First-principles data

Q: What does PET-MAD-S 1.6 (machine-learned potential) give for B2 RuGa in Pm-3m (+2% biaxial strain in the (110) plane, other dimensions held)?
A: The lowest optical phonon frequency at Γ (imaginary shown as negative) is 179.1 1/cm.

Task: estimate the PBE result for trigonal YAlO3 in P3m1.
Answer: volume 13 Å³/atom
As measured, YAlO3 (P63/mmc) has a volume of 12.34 Å³/atom (diffraction).

Task: estimate the r2SCAN result for La3RuSn6 in Cmcm.
Answer: volume 28 Å³/atom

Task: estimate the PBEsol, for the best-conducting or the mean polarisation result for tetragonal InMg2 in I4_1/amd (wavelength: 300, thickness: 10).
Answer: lowest plasmon energy ħω_p (highest-conductivity or averaged polarization) 11.17 eV

Q: What does r2SCAN give for C14 Laves phase Pb2K?
A: The phonon-limited resistivity at 300 K along the most conductive direction (r2SCAN) is 50.74 μΩ·cm, the resistivity ratio of the least conductive to the most conductive direction at the r2SCAN level is 1.02, the phonon-limited electrical resistivity at 77 K from the Ziman formula is 12.22 μΩ·cm, the temperature coefficient of resistivity (TCR) due to electron-phonon scattering at 300 K, calculated with r2SCAN is 0.337 % per K, the r2SCAN Drude scattering time τ at 300 K is 5.1 fs and the unscreened plasma frequency ω_p from the r²SCAN functional is 4.34 eV.

Q: What does PBEsol give for Si: the Si(001) surface with 1 Cl and 2 F added, and 1 Si removed, structure 60e72d?
A: The energy referenced to the starting point is -0.23 eV.

Q: What does r2SCAN give for Ba2SrBr4Cl2 in Pm?
A: The net magnetic moment μ is 0.0 μB/atom.

Task: estimate the r2SCAN+rVV10 result for orthorhombic silicon(IV) selenide.
Answer: volume 28 Å³/atom
As measured, it has a volume of 28.28 Å³/atom (diffraction).

Q: What does CHGNet 0.3.0+D3(BJ) (machine-learned potential) give for a two-dimensional (2D) nanosheet of rhombohedral cadmium diiodide in R-3m (2L)?
A: The energy of cleavage is 0.2 J m⁻².

Q: What does rSCAN give for cubic sodium tetraselenoantimonate?
A: The volume is 26 Å³/atom.
When it is measured, the volume is 26.38 Å³/atom (diffraction).

Task: estimate the PBE result for hexagonal Li3B2C6 in P6/mmm.
Answer: formation enthalpy -0.2 eV per atom

Q: What does LAK give for rock-salt titanium(III) nitride?
A: The DOS within ~0.4 eV of E_F is 0.387 states/eV per atom.

Task: estimate the MACE-MPA-0 (machine-learned potential) result for hexagonal beryllium in P6_3/mmc (at 5 GPa).
Answer: lowest optical phonon frequency at Γ (imaginary shown as negative) 495.8 1/cm

Task: estimate the HSE06 result for orthorhombic Au3LiO2 in Ibam.
Answer: theoretical minimum direct band gap 1.34 eV, calculated density 11.91 g/cm^3 and ΔE vs. competing phases 192 meV atom⁻¹

Task: estimate the PBE+rVV10L result for hcp Mg in P63/mmc (+4.5% biaxial strain in the (10-10) plane, other dimensions held).
Answer: DOS within ~0.2 eV of E_F 0.449 states/eV per atom, isotropically averaged Drude plasma energy 7.837 eV, (ρλ)_avg over directions 9.569 10⁻¹⁶ Ω m² and average in-plane stress (σ_xx + σ_yy)/2 (tensile > 0) 2.882 GPa

Task: estimate the HSEsol result for orthorhombic SnAlCuSe4 in P222.
Answer: net magnetic moment μ 0.0 μB/atom